| crystal | space group | case | theory | remark | result | measured |
|---|---|---|---|---|---|---|
| Ba3Ag2Sn2 | C2/m | - | r²SCAN | - | ε2^inter(3 eV) 7.0; ε2^inter(5 eV) 5.6 | - |
| Sr2Ag2SbP | P-6m2 | - | r2SCAN+rVV10 | - | modulus of rigidity 34.1 GPa; elastic modulus 85.0 GPa; Poisson coefficient 0.25; crystallographic density Dx 5.88 g/cm^3; incompressibility K 51.7 GPa; universal anisotropic index 0.37 | - |
| manganese phosphorus trisulfide (MnPS3) | C2/m | - | B3LYP | it relaxed far from the starting structure | computed bandgap energy 3.55 eV | band gap = 3.0 eV |
| K3La2TbS6 | C2/m | - | r²SCAN | - | VRH shear modulus G 25.90 GPa; VRH-averaged elastic modulus E 64.42 GPa; frequency of the highest optical mode at Γ in the computed cell 254.9 1/cm; largest single-site spin moment (m_max) 5.945 μB; mixing energy relative to KTbS2 and KLaS2 in the R-3m structure 5.737 meV/atom; νH 0.244 | - |
| Ba2SmInTe5 | Cmc21 | - | r2SCAN+rVV10 shifted to the HSE06 gap | 4f levels left out | computed absorption onset relative to the band gap 0.15 eV; direct absorption onset at α = 10 μm⁻¹ 2.58 eV; direct absorption coefficient at 589 nm 4.5 per μm; ideal solar conversion efficiency of a 0.5 micron thick PV cell without phonon-assisted absorption 27.9 % | - |
| La3WO6(BO3) | P63 | - | r²SCAN | - | largest component of the Pockels tensor 3.00 pm/V; maximum n³r 26.4 pm/V; maximum n³r/ε with ε along the applied field 1.10 pm/V | - |
| Mn2IrGa | I-4m2 | - | r2SCAN with spin-orbit coupling, self-consistent | - | magnetic anisotropy energy density K calculated self-consistently with r²SCAN 4.95 MJ/m³; magnetocrystalline anisotropy energy (MAE) per magnetic atom from self-consistent r²SCAN calculations 0.857 meV | - |
| GdNbO4(010) on top of TiO2(100) (P42/mnm) | - | - | r2SCAN+rVV10 | - | ideal work of separation 0.683 J/m2; minimum atom–atom distance between film and substrate 1.92 Å; interface dipole barrier -0.530 eV | - |
| AgCuHgSiS4 | I-4 | - | r²SCAN | - | strongest infrared line wavenumber 469 1/cm; integrated IR intensity (strongest peak) 1626 km/mol; total IR intensity 2783 km/mol; ωLO,max 511 1/cm | - |
| LaAgCdSb2 | P3m1 | applied [11-20]–[1-100] shear of +4.5% | HSE | - | computed minimum vertical band gap 0.878 eV; E(ε) − E(0) 6.015 meV/atom; shear stress component 1.489 GPa | - |
| Rb2CeAg2Se4 | C2/m | - | r2SCAN+rVV10 | - | main component Vzz of the EFG tensor at Rb -2.10 ×10²¹ V/m²; Rb quadrupolar asymmetry parameter ηQ 0.04; Rb quadrupolar coupling constant CQ (absolute value) 6.79 MHz; highest-frequency Rb NQR line 3.40 MHz; main component Vzz of the EFG tensor at Ag -1.16 ×10²¹ V/m²; Ag quadrupolar asymmetry parameter ηQ 0.43 | - |
| I41/amd TiO2(112) on P4/nmm WO3(001) | - | - | r2SCAN+rVV10 | - | ideal work of separation 1.14 J/m2; minimum atom–atom distance between film and substrate 1.98 Å; interface dipole barrier 0.43 eV | - |
| WPt6Cu5 | Cmmm | - | r²SCAN | - | Re(ε) at 633 nm -6.3; imaginary part of the dielectric constant at a wavelength of 633 nm 35 | - |
| Rh2Ga2Ge | P-3m1 | - | r²SCAN | - | main component Vzz of the EFG tensor at Ge 14.3 ×10²¹ V/m²; Ge quadrupolar asymmetry parameter ηQ 0.00; Ge quadrupolar coupling constant CQ (absolute value) 67.8 MHz; highest-frequency Ge NQR line 11.3 MHz | - |
| MgBe4CdTe6 | P3 | - | optPBE-vdW | - | conduction-band effective mass 0.64 m0 | - |
| Tl2CaPaTe4 | P2/m | - | r2SCAN+rVV10 | - | main component Vzz of the EFG tensor at Ca 0.45 ×10²¹ V/m²; Ca quadrupolar asymmetry parameter ηQ 0.55; Ca quadrupolar coupling constant CQ (absolute value) 0.444 MHz; highest-frequency Ca NQR line 0.092 MHz | - |
| ZnSnP14 | Pnma | - | HSE | - | S (undoped, τ ∝ 1/DOS, 900 K) -510 uV/K | - |
| Ca3Au3Zn2 | Cmcm | - | r²SCAN | - | Re(ε) at 633 nm -12; imaginary part of the dielectric constant at a wavelength of 633 nm 13 | - |
| AgScUSe4 | Imma | - | r2SCAN+rVV10 | - | maximum local spin magnetic moment μ_spin within a sphere 2.01 μB | - |
| VFeAu | I4mm | - | r²SCAN | - | bulk elastic modulus 147 GPa | - |
| BaFeCoP2 | F222 | - | HISS | - | D(E) averaged from about 0.4 eV below to about 0.4 eV above EF 0.270 states/eV per atom | - |
| Sn0.0625Ge0.9375/Mg0.5625Zn0.4375S heterostructure, strained to GaAs (110) | - | - | HSE06 with spin–orbit coupling | - | VBO (Sn0.0625Ge0.9375 − Mg0.5625Zn0.4375S) 2.808 eV; computed bandgap of Sn0.0625Ge0.9375 0.483 eV; computed bandgap of Mg0.5625Zn0.4375S 3.650 eV | - |
| AgGaTe2(101) on top of RuP2(010) | - | - | r2SCAN+rVV10 | - | ideal work of separation 0.94 J/m2; minimum atom–atom distance between film and substrate 2.35 Å; interface dipole barrier -0.32 eV | - |
| ordered W0.5Mo0.5 | C2/m | - | r²SCAN | - | computed bandgap energy 0.00 eV | - |